1. LiFe₂CuAs₂ (P4/nmm, tetragonal): r2SCAN meta-GGA volume 14 Å³/atom
2. SrMgSn₂O₆ (R3, rhombohedral): HSE06 hybrid DFT volume 15 Å³/atom
3. SrS₄O₁₃ (C2/c, monoclinic): r²SCAN+rVV10 volume 15 Å³/atom
4. CeNi2GeP (I4mm): r2SCAN meta-GGA volume 15 Å³/atom
5. M'-terbium orthotantalate: DFT (PBE) volume 13 Å³/atom
6. LaAlGe (I41md), +1.2% biaxial strain in the (001) plane: PET-OMAD-S (machine-learned potential) volume 23 Å³/atom; vs lab value: unstrained LaAlGe (I41md): volume = 23.23 Å³/atom (diffraction)
7. SiC (P3m1), -1% uniaxial strain along [1-100]: GFN1-xTB (tight binding) volume 11 Å³/atom; vs lab value: unstrained SiC (R3m): volume = 10.35 Å³/atom (diffraction)
8. LiCa2Ta3O10 (I-4m2): HSE06 hybrid DFT volume 13 Å³/atom
9. LiSc2HfC2 (P63/mmc): r2SCAN meta-GGA volume 17 Å³/atom
10. Li₃BiO₄ (P2/c, monoclinic): DFT (PBE) volume 11 Å³/atom
11. B1 yttrium monotelluride: DFT (PBE) volume 29 Å³/atom; vs lab value: volume = 28.57 Å³/atom (diffraction)
12. Lu6SbTe5 (P-3m1): r²SCAN+rVV10 volume 27 Å³/atom
13. Ti₇AlH₂ (Fm3̄m, cubic): r2SCAN meta-GGA volume 14 Å³/atom
14. CaCN2 (C2/m): DFT-LDA volume 14 Å³/atom; vs lab value: CaCN2 (R-3m): volume = 14.54 Å³/atom (diffraction)
15. anti-La2O3-type Mg₃Sb₂, +3% biaxial strain in the (0001) plane: r2SCAN meta-GGA volume 27 Å³/atom; vs lab value: unstrained Mg3Sb2 (P-3m1): volume = 26.18 Å³/atom (diffraction)
16. LaCoGe2 (Cmcm): r2SCAN meta-GGA volume 19 Å³/atom